DFT results

We ran r2SCAN+U on Cu<sub>3</sub>ZnF<sub>7</sub> [R3m] and found that its formation energy from the elements is -1.8 eV/atom. When BaCaNb4N8 [P-31m] is calculated with r²SCAN, the formation energy from the elements is -1.2 eV/atom. When PtNi2Al [I-4m2] is calculated with AM05, the formation energy from the elements is -0.5 eV/atom. We ran vdW-DF3-opt2 on Ba<sub>8</sub>Zr<sub>3</sub>TiSe<sub>4</sub>S<sub>12</sub> [Cmmm] and found that its formation energy from the elements is -2.0 eV/atom. When lanthanum orthoniobate (LaNbO<sub>4</sub>) [P2<sub>1</sub>/c] is calculated with r2SCAN+rVV10, the formation energy from the elements is -3.4 eV/atom. In the lab, WOF4 (C2/m) shows a formation enthalpy of -1500 kJ/mol (alkaline hydrolysis calorimetry). We ran GGA-PBE on tungsten(VI) oxytetrafluoride (WOF<sub>4</sub>) [P-1] (remark: it relaxed far from the starting structure) and found that its formation energy from the elements is -2.6 eV/atom. We ran r²SCAN on SbGaSSe<sub>2</sub> [R3m] (remark: doubtful: it includes the strain energy of another functional's geometry) and found that its formation energy from the elements is -0.5 eV/atom. Experiment gives KNbO3 (Amm2) a formation enthalpy of -1336 kJ/mol (orthorhombic perovskite, powder, 298 K, oxide melt solution calorimetry with thermochemical cycle). When potassium metaniobate (KNbO<sub>3</sub>) [Amm2] is calculated with GGA-PBEsol, the formation energy from the elements is -2.6 eV/atom.